Crystal  Symmetry  System  Method  Result  experiment
Bi₄O₉B₂  No. 14  -  DFT (r2SCAN)  vibrational entropy (50 K) 45 J/(mol K); vibrational entropy (100 K) 123 J/(mol K); vibrational entropy (200 K) 255 J/(mol K); vibrational entropy (298 K) 357 J/(mol K); vibrational entropy (600 K) 572 J/(mol K); vibrational entropy (1000 K) 750 J/(mol K)  -
AlNiAs  No. 216  -  DFT (r2SCAN)  energy above hull 81 meV/atom; cohesive energy 4.16 eV/atom; states at Fermi level 0.21 per eV per atom; unenhanced Sommerfeld coefficient 1.47 mJ/(mol K²); density 6.02 g/cm³  -
Ti2TeS2  P21/m  -  DFT (r2SCAN)  energy above hull 82 meV/atom; cohesive energy 4.84 eV/atom; states at Fermi level 0.08 per eV per atom; unenhanced Sommerfeld coefficient 0.95 mJ/(mol K²); density 4.70 g/cm³; formation energy with spin-orbit coupling -1.328 eV/atom  -
Sr₅Ba  No. 12  -  DFT (r2SCAN)  energy above hull 0.0 meV/atom; cohesive energy 1.85 eV/atom; states at Fermi level 0.50 per eV per atom; unenhanced Sommerfeld coefficient 7.08 mJ/(mol K²); density 2.75 g/cm³  -
MnGe  No. 198  -  DFT (r2SCAN)  specific heat at 300 K 0.394 J/(g K); electrons part of heat capacity 0.6 J/(mol K)  -
Bi₂SnLa₅  No. 55  -  r2SCAN+rVV10  energy above hull 45 meV/atom; cohesive energy 4.63 eV/atom; states at Fermi level 0.94 per eV per atom; unenhanced Sommerfeld coefficient 17.68 mJ/(mol K²); density 7.42 g/cm³; formation energy with spin-orbit coupling -0.907 eV/atom  -
ScY₁₂La₃  No. 123  -  DFT (r2SCAN)  energy above hull 41 meV/atom; cohesive energy 4.04 eV/atom; states at Fermi level 0.77 per eV per atom; unenhanced Sommerfeld coefficient 29.1 mJ/(mol K²); density 4.68 g/cm³  -
AuBe5-type Ni₅U  -  -  DFT (r2SCAN)  energy above hull 6 meV/atom; cohesive energy 5.00 eV/atom; states at Fermi level 0.60 per eV per atom; unenhanced Sommerfeld coefficient 8.46 mJ/(mol K²); density 11.71 g/cm³; formation energy with spin-orbit coupling -0.258 eV/atom  density = 11.31 g/cm³ (face-centered cubic), formation enthalpy = -237.2 kJ/mol (295 K, solution calorimetry in liquid aluminium)
Y2Ag3Al5  Ibam  -  DFT (r2SCAN)  energy above hull 34 meV/atom; cohesive energy 3.86 eV/atom; states at Fermi level 0.35 per eV per atom; unenhanced Sommerfeld coefficient 8.3 mJ/(mol K²); density 5.37 g/cm³  -
Cu₂TlSbS₄  No. 40  element: Tl  r2SCAN, harmonic, at constant volume  harmonic heat capacity at 298 K by r2SCAN 186.4 J/(mol K)  -
InCd₂Ca₃  No. 65  -  DFT (r2SCAN)  energy above hull 4 meV/atom; cohesive energy 2.25 eV/atom; states at Fermi level 0.54 per eV per atom; unenhanced Sommerfeld coefficient 7.62 mJ/(mol K²); density 4.55 g/cm³  -
MnFe₃B₂  No. 42  -  PBEsol+DMFT  electronic heat capacity coefficient γ 86.22 mJ/(mol K²)  -
C49 TiSi₂  No. 63  -  PBEsol+DMFT  electronic heat capacity coefficient γ 1.800 mJ/(mol K²)  TiSi2 (Fddd): Sommerfeld coefficient = 3.36 mJ/(mol K²) (from 1.6 to 22 K, from the heat capacity, on a single crystal)
VZrSb  -  (100) thin film, about 8 Å thick, orientation given in the ordered crystal's axes, with arsenic in place of the outermost antimony  PBEsol+DMFT  electronic heat capacity coefficient γ 4.251 mJ/(mol K²)  -
MnPtGeO6  P-31c  -  r2SCAN+U  isochoric heat capacity (50 K) 12.6 J/(mol K); isochoric heat capacity (100 K) 47.7 J/(mol K); isochoric heat capacity (200 K) 116.1 J/(mol K); isochoric heat capacity (298 K) 158.4 J/(mol K); isochoric heat capacity (600 K) 204.3 J/(mol K); isochoric heat capacity (1000 K) 216.9 J/(mol K)  -
InNb₂Ti  No. 131  -  PBEsol+DMFT  electronic heat capacity coefficient γ 15.580 mJ/(mol K²)  -
Sn₂Rh₂Sr(100)  No. 139  slab thickness = 4.4 Å  PBEsol+DMFT  electronic heat capacity coefficient γ 10.820 mJ/(mol K²)  -
PbCo₂Sc  No. 225  -  PBEsol+DMFT  electronic heat capacity coefficient γ 47.80 mJ/(mol K²)  -
Ba3YScS6  R-3c  -  r2SCAN+rVV10  isochoric heat capacity (50 K) 79 J/(mol K); isochoric heat capacity (100 K) 168 J/(mol K); isochoric heat capacity (200 K) 236 J/(mol K); isochoric heat capacity (298 K) 256 J/(mol K); isochoric heat capacity (600 K) 270 J/(mol K); isochoric heat capacity (1000 K) 273 J/(mol K)  -
ScSbSe₃  No. 11  -  r2SCAN+rVV10  isochoric heat capacity (50 K) 46.0 J/(mol K); isochoric heat capacity (100 K) 88.5 J/(mol K); isochoric heat capacity (200 K) 113.5 J/(mol K); isochoric heat capacity (298 K) 119.5 J/(mol K); isochoric heat capacity (600 K) 123.5 J/(mol K); isochoric heat capacity (1000 K) 124.0 J/(mol K)  -
Mo₆WTa  No. 123  -  DFT (r2SCAN)  energy above hull 6 meV/atom; cohesive energy 6.28 eV/atom; states at Fermi level 0.41 per eV per atom; unenhanced Sommerfeld coefficient 7.60 mJ/(mol K²); density 12.27 g/cm³; formation energy with spin-orbit coupling -0.068 eV/atom  -
NbTaSe₄  No. 187  -  r2SCAN+rVV10  energy above hull 2 meV/atom; cohesive energy 5.29 eV/atom; states at Fermi level 0.32 per eV per atom; unenhanced Sommerfeld coefficient 4.50 mJ/(mol K²); density 7.25 g/cm³; formation energy with spin-orbit coupling -0.970 eV/atom  -
IrMoNbZr  No. 216  -  DFT (r2SCAN)  energy above hull 62 meV/atom; cohesive energy 6.71 eV/atom; states at Fermi level 0.32 per eV per atom; unenhanced Sommerfeld coefficient 3.04 mJ/(mol K²); density 11.49 g/cm³; formation energy with spin-orbit coupling -0.494 eV/atom  -
In₂Zn₂Y₃  No. 12  -  DFT (r2SCAN)  energy above hull 54 meV/atom; cohesive energy 3.38 eV/atom; states at Fermi level 0.61 per eV per atom; unenhanced Sommerfeld coefficient 10.08 mJ/(mol K²); density 6.01 g/cm³  -
CoNi2B  Cmcm  (110) surface, 5.2 Å film  PBEsol+DMFT  electronic heat capacity coefficient γ 39.856 mJ/(mol K²)  -
Co6BSn2  P-62m  -  PBEsol+DMFT  electronic heat capacity coefficient γ 108.18 mJ/(mol K²)  -
SnBa₂Te₂S₂  No. 11  -  r2SCAN+rVV10  vibrational entropy (50 K) 62.3 J/(mol K); vibrational entropy (100 K) 137.9 J/(mol K); vibrational entropy (200 K) 239.4 J/(mol K); vibrational entropy (298 K) 304.5 J/(mol K); vibrational entropy (600 K) 423.5 J/(mol K); vibrational entropy (1000 K) 512.4 J/(mol K)  -
InZn₆Ba₂  No. 164  -  DFT (r2SCAN)  energy above hull 122 meV/atom; cohesive energy 1.91 eV/atom; states at Fermi level 0.46 per eV per atom; unenhanced Sommerfeld coefficient 9.81 mJ/(mol K²); density 6.26 g/cm³  -
delta-TiN  -  -  PET-MAD, by thermodynamic integration  melting point by a universal potential 3945 K; heat of fusion by a universal potential 129.2 kJ/mol; change of volume on melting by a universal potential 24.2 %  melting point = 2950 °C, or 3223 K (in N2)
Mo2Ni5Pt2  C2/m  -  DFT (r2SCAN)  energy above hull 95 meV/atom; cohesive energy 5.17 eV/atom; states at Fermi level 1.01 per eV per atom; unenhanced Sommerfeld coefficient 21.42 mJ/(mol K²); density 12.76 g/cm³; formation energy with spin-orbit coupling -0.077 eV/atom  -
CuY₂Ge₃  No. 69  -  a learned potential, harmonic, at constant volume, without any electrons' part, on a structure that the potential relaxed and DFT didn't  harmonic heat capacity at 298 K by a learned potential 141.6 J/(mol K)  -
YPS₄  No. 142  -  DFT (r2SCAN)  vibrational entropy (50 K) 15.6 J/(mol K); vibrational entropy (100 K) 52.2 J/(mol K); vibrational entropy (200 K) 116.4 J/(mol K); vibrational entropy (298 K) 164.4 J/(mol K); vibrational entropy (600 K) 260.4 J/(mol K); vibrational entropy (1000 K) 334.8 J/(mol K)  -